Calculated properties

Formula, Space group, Theory, Remark, Formation energy [eV/atom], observed
La2RuRh3Sb4, P-4m2, r2SCAN meta-GGA, -, -0.9, -
ordered AgSn0.5Ge0.5Se2, #31, r2SCAN+rVV10, -, -0.3, -
SrLaZn10, #47, r2SCAN meta-GGA, -, -0.3, -
Ba4LaS5, #87, r2SCAN+rVV10, -, -2.4, -
C34H30N4O12, #2, r2SCAN+rVV10, -, -0.3, -
Cd2Sn7, #215, r2SCAN+rVV10, -, 0.1, -
W3SeS5, Cc, r2SCAN+rVV10, -, -0.9, -
Y2Ge3, #71, r2SCAN meta-GGA, -, -0.8, -
ordered NaGaTe0.5Se1.5, #5, r2SCAN+rVV10, -, -0.9, -
TlHBr, Immm, DFT (PBEsol), -, -0.6, -
Mn2GeSe4, #82, r2SCAN+rVV10, -, -0.6, -
Rb3AlH6, #225, r2SCAN meta-GGA, -, -0.3, -
cubic tin dioxide, #205, TPSS, doubtful: it includes the strain energy of another functional's geometry, -1.7, "SnO2 (P42/mnm): formation enthalpy -138.7 kcal/mol (298 K, CO/CO2 equilibrium)"
VMn2Fe, #216, r2SCAN meta-GGA, -, 0.0, -
Y2RuCu, #123, r2SCAN meta-GGA, -, -0.3, -
LaHBrCl, #160, r2SCAN+rVV10, -, -2.0, -
TaAu2, P6/mmm, rMS-RPBEl, -, -0.1, -
Sc4ZrN4, #87, r2SCAN meta-GGA, -, -1.9, -
Ta3PdCu, #107, r2SCAN meta-GGA, -, -0.2, -
CsCl-type ScPt, -, "PET-OMat (a learned potential that was trained on PBE), at its own relaxed structure and not DFT's", -, -1.2, formation enthalpy -209.6 kJ/mol
Na3ReF8, #139, r2SCAN meta-GGA, -, -2.7, -
ordered BaCu2SnSe0.5S2.5Te, #1, DFT (PBEsol), -, -0.7, -
Zr7Bi4, #12, r2SCAN meta-GGA, -, -0.4, -
HfPbO4, #88, DFT (PBEsol), -, -2.2, -
Li3YBr6, C2/c, r2SCAN+rVV10, -, -1.9, -
In5N3As2, #5, PET-OMAD-S (machine-learned potential), -, 0.0, -
ordered Mg0.75Zn0.25, #63, r2SCAN meta-GGA, -, -0.1, -
Ru7Rh, #35, HSE06 hybrid DFT, doubtful: it includes the strain energy of another functional's geometry, 0.0, -
Th2AmAs3, Immm, r2SCAN+rVV10, -, -1.6, -
LaIrGaSi, #63, DFT-LDA, -, -0.9, -
Ba2NpMoO6, #87, r2SCAN+U, -, -3.1, -
Y2RhPt5, Pbam, r2SCAN meta-GGA, -, -1.0, -